Computed values

When tetragonal ordered TiMnFeGe0.5Si0.5 in P-4m2, no. 115 is calculated with r²SCAN, the ρ × λ (worst axis) is 18.6 ×10⁻¹⁶ Ω m² and the transport spin polarization is 16 %. We ran r2SCAN+U on monoclinic Al1 Cr1 La2 O6 in C2/m, no. 12 and found that its Al–O nearest-neighbor distance is 1.90 angstrom, its Cr–O nearest-neighbor distance is 1.98 angstrom and its La–O nearest-neighbor distance is 2.43 angstrom. When orthorhombic F6 Na2 Pu1 in Immm, no. 71 is calculated with r2SCAN shifted to the HSE06 gap, the refractive index along the a axis at 589 nm is 1.50, the refractive index n along [010] at λ = 589 nm is 1.53 and the refractive index along the c axis at 589 nm is 1.54. We ran DSH on zinc-blende AlAs in F-43m (-1% biaxial strain in the (111) plane) and found that its theoretical E_g is 2.25 eV. As measured, unstrained AlAs (F-43m) has a band gap of 2.16 eV. When Pmc21 InGaN2(100) [wurtzite (11-20)] on Fdd2 Au2O3(010) is calculated with r2SCAN+rVV10 with HSE06 band edges, the valence band discontinuity ΔE_v (positive if higher in InGaN2) is 0.03 eV and the conduction band discontinuity ΔE_c (positive if higher in InGaN2) is -0.88 eV. We ran r2SCAN+U on monoclinic Bi1 Co1 O5 P1 in P2_1/c, no. 14 and found that its stiffness matrix element C44 is 50.8 GPa, its stiffness matrix element C55 is 55.3 GPa, its stiffness matrix element C66 is 33.0 GPa, its stiffness matrix element C15 is 0.5 GPa, its stiffness matrix element C25 is -6.9 GPa and its stiffness matrix element C35 is -13.4 GPa. When Sr3Cu2In3 in C2/m is calculated with r²SCAN, the density of electronic states at ε_F is 0.48 per eV per atom. When monoclinic O4 Os1 Sc1 in P2_1/c, no. 14 is calculated with r²SCAN, the b-axis hole effective mass is 1.6 m0, the hole effective mass along a* is 1.6 m0 and the c-axis hole effective mass is 3.0 m0. We ran r²SCAN on SrRuO3 in P21/m and found that its shear modulus G is 61.4 GPa, its Young's modulus E is 160 GPa, its Poisson coefficient is 0.30, its mass per unit volume is 6.01 g/cm³, its bulk modulus is 131 GPa and its universal anisotropy index (5G_V/G_R + K_V/K_R − 6) is 1.2. In experiments on SrRuO3 (Pnma), the shear modulus is 60.1 GPa (sound velocities), the Young's modulus is 161 GPa (sound velocities), the Poisson's ratio is 0.343 (polycrystal, 97% dense, ultrasonic pulse-echo) and the bulk modulus is 171.7 GPa (polycrystal, 97% dense, ultrasonic pulse-echo). In experiments on SrRuO3 (orthorhombic perovskite, Pnma), the density is 6518 kg/m³. When AlSCl in P21/m is calculated with LDA, the frequency of the lowest Γ-point optical mode (negative values denote imaginary frequencies) is 65.06 1/cm. We ran vdW-DF3-opt2 on monoclinic Au1 Cl2 Cu1 S4 in C2, no. 5 and found that its harmonic average of the effective mass of holes over crystal directions is 1.558 m0, its largest normal-mode wavenumber at the simulation cell's Brillouin-zone center is 621.2 1/cm and its mixing enthalpy with respect to C2221 AuS2Cl and C2221 CuS2Cl is 2.857 meV/atom. When hexagonal C2 N2 Ti1 V3 in P-6m2, no. 187 is calculated with PET-OMat-S (machine-learned potential), the mean atomic volume is 9.3 A^3/atom. We ran HSE06 on monoclinic Cu5(NH3)4(CN)6 in P2_1/c, no. 14 and found that its size of the largest magnetic moment inside any copper atomic sphere is 0.71 μ_B. We ran r²SCAN on monoclinic Ba1 P2 Pd3 in C2/m, no. 12 and found that its imaginary dielectric function ε_2 (interband only) at 3 eV is 7.5 and its imaginary dielectric function ε_2 (interband only) at 5 eV is 5.5. When monoclinic C16H12CdCl2N4O2(100) in C2/c, no. 15 (top layer H, then H and C and, on the other side, top layer Cl, then Cd) is calculated with r2SCAN+rVV10, the average surface formation energy is 0.25 J/m², the occupied surface-state energy relative to the VBM is 0.15 eV and the mean tensile surface stress averaged over in-plane directions is 0.2 N/m. When orthorhombic La1 Ni1 Si2(131) in Cmcm, no. 63 (NSP calculation) is calculated with r²SCAN, the surface formation energy is 1.26 J/m². We ran PBEsol on orthorhombic Al5 N4 P1 in Imm2, no. 44 and found that its frequency of the lowest Γ-point optical mode (negative values denote imaginary frequencies) is 147.2 1/cm. We ran HSE06 on rhombohedral ordered Mg0.75Zn0.25Se in R-3m, no. 166 (at p = 2.5 GPa) and found that its theoretical E_g is 1.79 eV. When a nearest-neighbor Mg_Hf–Sr_Hf pair in ordered Hf0.5Zr0.5O2 in Pc, no. 7 (ordered alloy structure) is calculated with HSE06 (remark: the host may rearrange around Mg_Hf–Sr_Hf(+1); the host may rearrange around Mg_Hf(+1); a lower state of Mg_Hf(+1) may be missing), the binding energy of the complex for Mg_Hf^{•} + Sr_Hf^{×} -> (Mg_Hf–Sr_Hf)^{•} (> 0 is attractive) is 1.35 eV. When n-type conduction in rhombohedral Ag3 S3 Y1 in R-3, no. 148 is calculated with r2SCAN + SOC, the Seebeck coefficient S at T = 900 K and doping concentration 1e+18 cm⁻³ is -635 μV K⁻¹, the Seebeck coefficient S at T = 900 K and doping concentration 1e+19 cm⁻³ is -439 μV K⁻¹, the Seebeck coefficient S at T = 900 K and doping concentration 1e+20 cm⁻³ is -262 μV K⁻¹ and the Seebeck coefficient S at T = 900 K and doping concentration 1e+21 cm⁻³ is -129 μV K⁻¹. We ran r²SCAN on IrPd3Al4 in P4/mmm and found that its formation enthalpy is -0.92 eV/atom. We ran r2SCAN+rVV10 on La0.6Zr0.4OxNy glass (N/(N+O) = 0.05) (remark: a learned potential made the glass) and found that its harmonic phonon specific heat at 500 K is 0.419 J g⁻¹ K⁻¹ and its harmonic phonon specific heat at 600 K is 0.429 J g⁻¹ K⁻¹. When the trigonal platinum diselenide (0001)/stannite Cu2CdGeTe4 (001) interface is calculated with r2SCAN+rVV10 with HSE06 band edges (remark: this method failed a lab check: a barrier's change between two metals on one substrate), the n-SBH is 0.41 eV and the p-SBH is 0.12 eV. When orthorhombic ordered Ba0.5Ca0.5TiO3 in Amm2, no. 38 is calculated with r²SCAN, the energy above hull (E_hull) is 31 meV/atom, the E_coh per atom is 6.45 eV/atom and the mass per unit volume is 4.82 g/cm³. We ran r2SCAN+rVV10 on monoclinic Ga1 La1 Se2 in Cm, no. 8 and found that its energy above hull (E_hull) is 31 meV/atom, its E_coh per atom is 4.78 eV/atom and its mass per unit volume is 6.16 g/cm³. We ran r²SCAN on the B(1s) photoemission peak of orthorhombic CrB (reference: ZrB2, in space group 191) and found that its E_B referred to the Fermi level is 187.68 eV, its core-level ΔE_b is -0.22 eV, its initial-state contribution to the core-level shift is -0.10 eV and its final-state contribution to the CLS is -0.12 eV. When rhombohedral Hf2 Mg3 in R-3m, no. 166 is calculated with r²SCAN, the real relative permittivity (n² − k²) at 633 nm is -17 and the ε″(633 nm) is 27. We ran SCAN on Ga5AlN3As3 in P31m and found that its N(E) within ~0.4 eV of E_F is 0.113 states/eV per atom. We ran r2SCAN+U on monoclinic Mg1 O8 V4 in Pm, no. 6 and found that its stiffness matrix element C11 is 246 GPa, its stiffness matrix element C12 is 103 GPa, its stiffness matrix element C13 is 121 GPa, its stiffness matrix element C22 is 289 GPa, its stiffness matrix element C23 is 83.3 GPa and its stiffness matrix element C33 is 210 GPa. We ran r2SCAN+rVV10 on monoclinic K3 Te6 U2 V1 in C2/m, no. 12 and found that its magnitude of the U spin magnetic moment with spin-orbit coupling is 2.38 μ_B, its magnitude of the V spin magnetic moment with spin-orbit coupling is 2.64 μ_B and its net spin moment μ_S from a spin-orbit calculation is 7.78 μB per formula unit. We ran r2SCAN+rVV10 on monoclinic As3 Se4 Y8 in C2/m, no. 12 and found that its unscreened plasma frequency is 2.90 eV, its root-mean-square Fermi velocity is 4.56 ×10⁵ m/s, its ρ_0λ product is 29.7 ×10⁻¹⁶ Ω m², its lowest Drude plasma frequency is 2.72 eV, its highest plasma frequency ω_p in any direction is 3.11 eV and its ρ × λ (best axis) is 26.8 ×10⁻¹⁶ Ω m². We ran r²SCAN on Ta2Ru3Al in P4/mmm and found that its logarithmic volume derivative of the magnetic moment is 6.98 and its bulk modulus is 247 GPa.